Simulation summary

[DFT (PBEsol)] BaSiF₆ (space group #166): entropy at 298.15 K = 182.96 J/(mol K); vs experimental value: standard entropy = 163 J/(mol K) (295 K, standard-value table reproduced from Lange's Handbook)
[PET-OMAD-S (machine-learned potential)] B2AlAs3 (space group I-4m2): entropy at 298.15 K = 125.94 J/(mol K)
[DFT (PBEsol)] hcp Ru (space group #194), at a pressure of 6 GPa: entropy at 298.15 K = 26.65 J/(mol K); vs experimental value: Ru (close-packed hexagonal, P63/mmc) at ambient pressure: standard entropy = 6.82 cal/(mol K)
[PET-OMAD-S (machine-learned potential)] Pd₂Be (space group #139): entropy at 298.15 K = 83.85 J/(mol K)
[DFT (PBEsol)] ordered Cd₀.₅Zn₀.₅S₀.₅Se₀.₅ (space group #156): entropy at 298.15 K = 74.54 J/(mol K)
[DFT (PBEsol)] w-BN (space group P63mc), at 8 GPa: entropy at 298.15 K = 6.556 J/(mol K); vs experimental value: BN (phase not stated) at ambient pressure: standard entropy = 14.79 J/(mol K) (298 K)
[DFT (PBEsol)] L11 CuNi: entropy at 298.15 K = 57.58 J/(mol K)
[PET-OMAD-S (machine-learned potential)] AlB2-type ZrB₂ (space group #191), at a pressure of 2.5 GPa: entropy at 298.15 K = 37.77 J/(mol K); vs experimental value: ZrB2 (P6/mmm) at ambient pressure: standard entropy = 35.9 J/(mol K) (298 K)
[DFT (PBEsol)] WZ InAs: entropy at 298.15 K = 78.80 J/(mol K); vs experimental value: InAs (F-43m): standard entropy = 75.7 J/(mol K) (single crystal, 298 K)
[PET-OMAD-S (machine-learned potential)] AuBaSb (space group #194): entropy at 298.15 K = 150.03 J/(mol K)
[DFT (PBEsol)] Be (space group P63/mmc), at 3 GPa: entropy at 298.15 K = 8.361 J/(mol K); vs experimental value: Be (P63/mmc) at ambient pressure: standard entropy = 9.5 J/(mol K) (298.15 K, evaluated compilation)
[PET-OMAD-S (machine-learned potential)] SnPbS₂ (space group #166): entropy at 298.15 K = 177.88 J/(mol K)
[DFT (PBEsol)] AlCu (space group #187): entropy at 298.15 K = 59.96 J/(mol K)
[PET-OMAD-S (machine-learned potential)] NbTa₂N₃ (space group #187): entropy at 298.15 K = 106.20 J/(mol K)
[DFT (PBEsol)] Os (space group #194): entropy at 298.15 K = 31.86 J/(mol K); vs experimental value: standard entropy = 32.6 J/(mol K) (298.15 K)
[DFT (PBEsol)] InScYN₃ (space group #156): entropy at 298.15 K = 124.20 J/(mol K), relative permittivity ε_r (electronic contribution, averaged over directions) = 9.396, orientationally averaged refractive index in the long-wavelength limit = 3.065
[PET-OMAD-S (machine-learned potential)] InBNP (space group P3m1): entropy at 298.15 K = 70.08 J/(mol K)